DFT results

Compound  Symmetry  Functional  Result  measured
V2AgS4  P3m1, #156  HSE06  largest sphere-integrated V moment magnitude 1.18 μB  -
SnAg3I2F6  C2/m, #12  HSE06  largest sphere-integrated Ag moment magnitude 0.21 μB; largest sphere-integrated I moment magnitude 0.17 μB  -
TaK2F8  P-1, #2  HSE06  largest sphere-integrated F moment magnitude 0.48 μB  -
Mn2MgBiO6  R3, #146  HSE06  largest sphere-integrated Mn moment magnitude 3.25 μB  -
Zn3LiF8  Cm, #8  HSE06  largest sphere-integrated Zn moment magnitude 0.17 μB; largest sphere-integrated F moment magnitude 0.14 μB  -
RuSc2BiO8  Cmmm, #65  HSE06  largest sphere-integrated Ru moment magnitude 0.60 μB  -
Sr2VMoO6  Pmmm  HSE06  largest sphere-integrated V moment magnitude 1.40 μB; largest sphere-integrated Mo moment magnitude 0.88 μB  -
HgPaF6  Fm-3m  HSE06  largest sphere-integrated Hg moment magnitude 0.36 μB  -
Ru2PdO6  P321, #150  HSE06  largest sphere-integrated Ru moment magnitude 1.06 μB  -
Ce2Fr5F12  C2/m, #12  HSE06  largest sphere-integrated Ce moment magnitude 0.48 μB  -
CuKRbCl4  P2_1/m, #11  HSE06  largest sphere-integrated Cu moment magnitude 0.67 μB  -
Mn2O3  R-3, #148  HSE06  largest sphere-integrated Mn moment magnitude 4.09 μB  Mn2O3 (Pbca): ordered moment 3.5 μB (for Mn, 2 K, neutron powder diffraction)
Ca2Cr3O8  P-1  HSE06  largest sphere-integrated Cr moment magnitude 1.72 μB  -
Mo5O12F3  P1, #1  HSE06  largest sphere-integrated Mo moment magnitude 0.56 μB  -
IrF4  P21/c  HSE06  largest sphere-integrated Ir moment magnitude 0.47 μB; largest sphere-integrated F moment magnitude 0.13 μB  -
AuAgF7  Pnma, #62  HSE06  largest sphere-integrated Ag moment magnitude 0.58 μB  -
La2TaVN5  P21  HSE06  largest sphere-integrated V moment magnitude 0.63 μB  -
IrCoCa3O6  C2/c, #15  HSE06  largest sphere-integrated Co moment magnitude 2.64 μB; largest sphere-integrated Ir moment magnitude 0.49 μB  -
O2PtF6  R-3, #148  HSE06  largest sphere-integrated Pt moment magnitude 0.60 μB; largest sphere-integrated O moment magnitude 0.43 μB; largest sphere-integrated F moment magnitude 0.12 μB  -
SrMnCl5  C2/c  HSE06  largest sphere-integrated Mn moment magnitude 3.71 μB  -
VO12S3  P-1, #2  HSE06  largest sphere-integrated O moment magnitude 0.33 μB  -
Li2Cr3WO8  Cc  HSE06  largest sphere-integrated Cr moment magnitude 2.44 μB; largest sphere-integrated W moment magnitude 0.43 μB  -
TaCe6O12  R-3, #148  HSE06  largest sphere-integrated Ce moment magnitude 0.78 μB  -
Na4Co7(PO4)6  Cm  HSE06  largest sphere-integrated Co moment magnitude 2.64 μB  -